formula  space group  case  functional  remark  result  measured
hafnium platinum silicide (HfPtSi)  F-43m, no. 216  +1.5% biaxial strain in the (111) plane  DFT-PBEsol  -  K$_0$ 161 GPa  -
scandium indium aluminum nitride (ScInAlN$_3$)  P3m1, no. 156  +3% uniaxial strain along [0001], other dimensions held  DFT-PBEsol  without LO-TO splitting  highest Γ-point phonon frequency 640 1/cm  -
w-BN  -  -  rev-vdW-DF2  -  theoretical VBM–CBM gap 5.17 eV  BN (phase not stated): band gap 6.4 eV (300 K, indirect)
zinc-blende BP  F-43m, no. 216  -  DFT-HSE06  -  theoretical VBM–CBM gap 2.00 eV  band gap 2.1 eV (indirect)
cesium niobium vanadium selenide (Cs$_2$NbVSe$_6$)  Cm, no. 8  -  DFT-r2SCAN  -  total magnetic moment per atom 0.00 μB per atom  -
chromium fluoride (CrF$_2$)  C2/m, no. 12  -  DFT-PBE  -  largest atomic magnetic moment 2.97 μB; magnetisation μ$_{0M}$ 0.94 T  CrF2 (P21/c): ordered moment 3.96 μB (for Cr, 4.2 K)
CsCl-type ScRu  -  -0.5% biaxial strain in the (001) plane  DFT-PBEsol  doubtful: the k-mesh, or the interpolation on it, may be too coarse  ρ$_{ab}$ (phonon-limited, 300 K) 7.857 μΩ cm; e-ph resistivity at 300 K (I ∥ c) 7.592 μΩ cm; EPC constant λ 0.421; conduction-electron mean free path at 300 K 9.506 nm  -
Ba3 Mo2 N2 O5  I4/mmm, no. 139  double counting: following, kelvin: 600  PBEsol+DMFT at 600 K  -  magnetic-ion character at the poorer band edge in DMFT, set to 0 if gapless or if a wide band determines the gap 0.0 %  -
lanthanum beryllium silicide (LaBeSi$_3$)  I4mm, no. 107  -  DFT-r2SCAN  -  total magnetic moment per atom 0.00 μB per atom  -
CaLaPd  Pnma  -  DFT-r2SCAN  -  total magnetic moment per atom 0.00 μB per atom  -
Au1 Ga1 Se4 Si1  I-4, no. 82  -  DFT-r2SCAN  -  density 5.80 g/cm^3; E$_{coh}$ 3.45 eV per atom  -
gadolinium aluminum oxide (GdAlO$_3$)  R-3c, no. 167  -  DFT-r2SCAN  -  density 7.50 g/cm^3; decomposition energy ΔE$_d$ (compound minus competing phases) 10 meV per atom; E$_{coh}$ 6.80 eV per atom  GdAlO3 (perovskite, Pnma): density 7.44 g/cm³ (from unit-cell volume)
Na2TlAg3S3  P21/m  -  r²SCAN+rVV10  -  theoretical VBM–CBM gap 1.49 eV  -
ZnTe  F-43m  -  vdW-DF-C09  -  hole effective mass m$_h$* harmonically averaged over directions 0.183 mₑ  hole mass 0.6 m_e (zincblende)
trigonal Tl$_2$MoO$_4$  -  -  r²SCAN+rVV10  without LO-TO splitting  highest Γ-point phonon frequency 913 1/cm  -
cesium platinum antimonide (Cs$_2$PtSb$_2$)  Cmmm, no. 65  -  DFT-PBE  -  magnetisation μ$_{0M}$ 0.03 T; magnitude of the spin polarisation of the Fermi-level density of states 19 %; energy of the lowest non-ferromagnetic order relative to the ferromagnetic state 5 meV per magnetic atom  -
La$_3$Pt$_4$ intermetallic  I-43d, no. 220  no spin  DFT-r2SCAN  -  mean atomic volume 24.4 Å³ per atom  -
Bi2O2S  P-3m1  -  HSE06@PBE  -  theoretical VBM–CBM gap 2.41 eV  -
tetragonal PdO  P42/mmc  -  PBEsol, at 300 K with vibrations  -  vibrationally corrected PBEsol equilibrium volume at 300 K 12.41 Å³ per atom  volume 12.23 Å³/atom (diffraction)
barium lutetium oxide (Ba$_2$Lu$_2$O$_5$)  Pbam, no. 55  -  DFT-HSE06  -  mean atomic volume 17.2 Å³ per atom  -
fluorite-type MnF$_2$  -  -  r²SCAN+U  -  mean atomic volume 11.6 Å³ per atom  MnF2 (P42/mnm): volume 13.10 Å³/atom (diffraction)
mercury oxide (Hg$_3$O)  P3$_1$21, no. 152  -  r²SCAN+rVV10  -  G-modulus 13.4 GPa; E-modulus 36.5 GPa  -
(011) B19 AuCd surface  -  -  DFT-PBE  -  electron work function 4.40 eV  -
YScCu$_2$Ga intermetallic  P4$_2$/mnm, no. 136  -  DFT-r2SCAN  -  heat of formation -0.37 eV per atom  -